DFT results

| crystal | symmetry | case | theory | mean atomic volume [A^3/atom] | experimental value |
|---|---|---|---|---|---|
| MoCsCl4 | Cmcm | - | r²SCAN+U | 33.1 | - |
| U3Fe4Ge4 | Immm | - | r²SCAN | 17.7 | - |
| CrAg2O2 | P-3m1 | - | r²SCAN | 13.0 | - |
| Tl2La | P6/mmm | - | r²SCAN | 29.6 | - |
| FeKO2 | P212121 | - | r²SCAN+U+rVV10 | 15.3 | FeKO2 (Pbca): volume 15.55 Å³/atom (diffraction) |
| ThAsO4Cl | P4/nmm | - | r²SCAN | 20.8 | - |
| fluorite-type Ga2Au | - | at p = 2.5 GPa | r²SCAN | 18.4 | Ga2Au (Fm-3m) at ambient pressure: volume 18.57 Å³/atom (diffraction) |
| AlB2-type NbB2 | - | - | r²SCAN | 9.2 | - |